First-principles data

| Compound | Space group | System | Theory | Remark | Result | lab value |
|---|---|---|---|---|---|---|
| Mn2O5Sr2 | Pbam | - | r2SCAN+U | - | Mn quadrupolar coupling constant C_Q (absolute value) 13.3 MHz; highest ν_NQR(Mn) 3.95 MHz | - |
| NaO12P3Sn2 | R-3c | Cl_O center, Wyckoff site 36f, x = 0.02, y = 0.19, z = 0.91, optimal growth conditions for forming this defect | r2SCAN with HSE06 band edges | - | defect formation enthalpy with the Fermi energy at midgap 1.57 eV | - |
| zinc-blende AlAs | - | diffusion of interstitial Zr, +1 charge state, unpaired electrons: 3 | r2SCAN | If the spin changes on the way, to 1 unpaired electrons, the barrier in r2SCAN could be as low as 1.82 eV | ΔE_m for three-dimensional migration 2.31 eV | - |
| cubic BAs | F-43m | (100) surface, ending in half a plane of As over B | r2SCAN | - | mean in-plane tensile surface stress 1.6 N/m | - |
| AsCd3Cr8InS12Se3 | P1 | (010) face | r2SCAN | may be polar | specific surface energy 0.84 J/m² | - |
| InPaRu2 | Fm-3m | - | r2SCAN | - | isotropic aggregate V_P 4.340 km s⁻¹; transverse sound velocity v_t of the polycrystalline aggregate 1.733 km s⁻¹; Debye characteristic temperature from elastic data 221.5 K | - |
| CoI4Zn | I4_1/a | - | r2SCAN+U+rVV10 | - | ΔE_hull 5 meV atom⁻¹; ρ 4.90 g/cc; formation energy per atom including spin-orbit coupling -0.454 eV per atom | - |
| CdCl2-type Cl2Ni | R-3m | - | optB86b-vdW | - | spin moment per Ni atom 1.45 Bohr magnetons | ordered moment 2.11 μB (CdCl2 type, for Ni) |
| As7BiGa8 | F-43m | - | r2SCAN+SOC | The undoped crystal's own electrons and holes change the coefficient by 10 μV/K or more up to 10¹⁹ per cm³ at 300 K, up to 10¹⁹ at 600 K and up to 10²⁰ at 900 K, and the second set's often at heavier doping and lower temperature too. Those values, of which some even have their sign reversed, hang on the gap, and on giving electrons and holes the same relaxation time. r2SCAN can close a real gap | thermoelectric power of the undoped crystal at 300 K -63 μV/K; thermoelectric power of the undoped crystal at 600 K -60 μV/K; thermoelectric power of the undoped crystal at 900 K -60 μV/K | - |
| Cu4Ni5 | I4/mmm | - | r2SCAN | - | Re(ε) at 633 nm -11; ε″(633 nm) 17 | - |
| NiAs-type BaO | P63/mmc | at 12 GPa | TASK | doubtful | directional harmonic mean hole mass ⟨1/m_h*⟩⁻¹ 0.995 m0 | - |
| AlCuSTe | Cc | V_Al center, growth conditions giving the lowest defect formation energy | r2SCAN with HSE06 band edges | - | E_f(q = -3, E_F = E_VBM) 5.33 eV | - |
| In3Ru | P4_2/mnm | - | r2SCAN | - | orientation-averaged linear CTE (100 K) 5.7 ppm/°C; orientation-averaged linear CTE (200 K) 7.6 ppm/°C; orientation-averaged linear CTE (300 K) 8.1 ppm/°C; orientation-averaged linear CTE (400 K) 8.3 ppm/°C; orientation-averaged linear CTE (500 K) 8.4 ppm/°C; orientation-averaged linear CTE (700 K) 8.5 ppm/°C | - |
| C12H11CuIN3S2 | P-1 | - | r2SCAN+rVV10 | - | I quadrupolar coupling constant C_Q (absolute value) 505 MHz; highest ν_NQR(I) 148 MHz | - |
| AuCsI4O12 | P-1 | - | r2SCAN+SOC | - | spin-splitting energy ΔE (VB) 0.00 meV; valence-band linear Rashba/Dresselhaus spin-splitting coefficient 0.00 eV Å; conduction band spin-splitting energy 0.00 meV; spin-splitting strength α in the conduction band 0.00 eV Å | - |
| PdBr2 | C2/c | at 600 K | r2SCAN+rVV10 | - | median group speed of heat-carrying modes in the direction of best heat conduction 1.2 km s⁻¹; median lifetime of heat-carrying phonons along the direction of highest thermal conductivity 2.4 ps | - |
| Fe2Ni3Pt2 | C2/m | - | r2SCAN | - | Fermi-level density of states g(E_F) in the presence of SOC 0.90 per eV per atom; cohesive energy including spin-orbit coupling 4.92 eV per atom | - |
| AlHfNSc2 | P4/mmm | - | MACE-MPA-0 (machine-learned potential) | - | lowest q = 0 optical phonon frequency ν_opt (minus sign if imaginary) 135.7 cm-1 | - |
| LiFeP2O7 | P21 | at 600 K | r2SCAN+U | - | phonon thermal conductivity 2.2 W/m·K; lattice contribution to thermal conductivity in the isotopically pure limit 2.2 W/m·K; lattice thermal conductivity at a grain size of 100 nm 1.8 W/m·K; lattice heat diffusivity 0.71 mm²/s; isochoric heat capacity Cv 3.03 MJ/(m³ K); heat-capacity-weighted anharmonic phonon linewidth as a percentage of frequency 4.6 | - |
| LaCo6Si6 | C2/m | - | r2SCAN | - | ΔE_f -0.27 eV per atom | - |
| HfTe5 | Cmcm | - | HSE06 | - | calculated band gap with SOC 0.00 eV | band gap 0.01 eV (single crystal, 4.2 K, magneto-infrared Landau level spectroscopy) |
| Cu5ScZn7 | Imm2 | - | r2SCAN | - | resistivity–mean free path product along the worst axis 15.0 ×10⁻¹⁶ Ω m² | - |
| CoKTe2 | R3m | - | HSE06 | - | lowest q = 0 optical phonon frequency ν_opt (minus sign if imaginary) 86.18 cm-1 | - |
| Ge64O | P-43m | - | r2SCAN | - | V_zz at the O nucleus 0.00 ×10²¹ V/m² | - |